Crystal & Space group & System & Method & Average volume per atom [Å^3/atom] & experiment \\
\hline
NbPt3 & Pm-3m & +1.5% uniaxial strain along [001] & r2SCAN+SOC & 16 & unstrained NbPt3 (P21/m): volume 15.35 Å³/atom (diffraction) \\